Calculated properties

hexagonal close-packed zirconium, [11-20] axis strained by +2.4%, remaining dimensions unchanged by GGA-PBEsol → intrinsic resistivity at 300 K 55.2 μΩ-cm [measured: unstrained Zr (P63/mmc): resistivity = 42.1 μΩ cm (polycrystal, 293 K, handbook value)]
Cu2WP2Cl2 (Fmm2) by SevenNet-0+D3(BJ) (machine-learned potential) → G_H 13.83 GPa, aggregate Young's modulus Y (VRH) 34.74 GPa, Poisson's ratio (Voigt–Reuss–Hill average) 0.256
tin(II) oxide (No. 31), 2D form, 2L by rev-vdW-DF2 → energy of cleavage 0.31 J m-2
AlB2-type yttrium diboride, -1% uniaxial deformation along [11-20] by MACE-MPA-0 (machine-learned potential) → min. optical phonon freq. at Γ (imag. as negative) 326.1 1/cm
F6IrRb2 (No. 164) by r²SCAN → density ρ 5.42 g/cm³, cohesive energy E_c 3.98 eV per atom
TlAgZrTe3 (Cmc21) by r²SCAN → high-frequency dielectric constant ε_∞ 13.88, minimum optical vibrational frequency 23 1/cm, max. Gamma-point phonon frequency (incl. LO/TO splitting) 203 1/cm, largest principal refractive index 4.04, mean Born dynamical charge on Tl 2.53 e
GeHf2Ir (No. 26) by r²SCAN → majority-minus-minority spin polarisation of the current 0.0 %
La4I9Br3 (Pm) by r2SCAN+rVV10 → formation energy per atom -1.89 eV per atom
BeMoRu2 (No. 225) by GGA-PBE → average volume per atom 13.2 Å³/atom
O4TiV (No. 8) by r²SCAN → density ρ 3.88 g/cm³, energy relative to the most stable decomposition products 15 meV atom⁻¹, cohesive energy E_c 6.42 eV per atom, DOS(E_F) 0.21 per eV per atom
AsNiP (No. 198) by r²SCAN → density ρ 6.24 g/cm³, energy relative to the most stable decomposition products 32 meV atom⁻¹, cohesive energy E_c 3.96 eV per atom, DOS(E_F) 0.14 per eV per atom
TiAuSn (F-43m) by r2SCAN+rVV10 → average volume per atom 21.0 Å³/atom
Th3P4-type La3Se4, spin-paired calculation by r²SCAN → computed band gap E_g 0.00 eV [measured: La3Se4 (I-43d): band gap = 0 eV (a metal, no gap)]
I4InLa (No. 38) by r2SCAN+rVV10 → formation energy per atom -1.28 eV per atom
BN (Fmm2), sheet, 2 layers by rev-vdW-DF2 → energy of cleavage 0.37 J m-2
Zn2SiTe4 (I-4) by HSEsol → computed band gap E_g 1.57 eV
Al3Mn4Si5 (No. 99), double counting: fixed, kelvin: 600 by PBEsol+DMFT at 600 K with a fixed double counting → magnetic-ion share of the DMFT DOS at the gap edge where that share is smaller (0 if gapless or if a wide band sets the gap) 0.0 %, site-averaged persistent magnetic moment μ_Mn in DMFT 0.4 μB
Al3NiPtRh (No. 99) by GGA-PBEsol → ρ_0λ within the basal plane 11.67 10⁻¹⁶ Ω m², c-axis resistivity–mean free path product 13.16 10⁻¹⁶ Ω m², Poisson's ratio (Voigt–Reuss–Hill average) 0.348, longitudinal sound velocity v_l (polycrystalline) 5.525 km s⁻¹, S-wave velocity of the polycrystalline material 2.668 km s⁻¹, Debye temperature from elastic constants 379.0 K
S2Se2SnTi (No. 10), 2D form, 1L by PBE+D3(BJ) → energy of cleavage 0.41 J m-2
Ag2AuSbTe3 (No. 9) by r2SCAN+rVV10 → density ρ 7.78 g/cm³, cohesive energy E_c 2.97 eV per atom
AlGaN2 (No. 123) by GGA-PBEsol → density ρ 5.826 g/cm³, average nearest-neighbor distance 2.071 angstrom, lattice parameter a 2.929 angstrom, c lattice constant 4.145 angstrom, avg. NN distance at the Ga site (6 neighbors) 2.071 angstrom
rock salt scandium(III) nitride, +2.25% (001) biaxial strain by GGA-PBEsol → density ρ 4.251 g/cm³, average nearest-neighbor distance 2.209 angstrom, d_min(N–first shell) 2.209 angstrom, longest N bond length in the first coordination shell 2.283 angstrom, strain perpendicular to the (001) plane -1.069 % [measured: unstrained ScN (cubic, Fm-3m): density = 4.21 g/cm³ (theoretical density)]
Co4Cu3MnO12 (No. 204) by r²SCAN → maximum magnetic moment on an individual atom 4.40 μB, J_s 0.27 T, unsigned degree of spin polarisation at E_F 97 %, ferromagnetic stabilization energy relative to the lowest competing magnetic order 27.9 meV per magnetic atom
Hf4LaZn8 (No. 139) by r²SCAN → density ρ 9.63 g/cm³, energy relative to the most stable decomposition products 110 meV atom⁻¹, cohesive energy E_c 3.36 eV per atom, DOS(E_F) 0.71 per eV per atom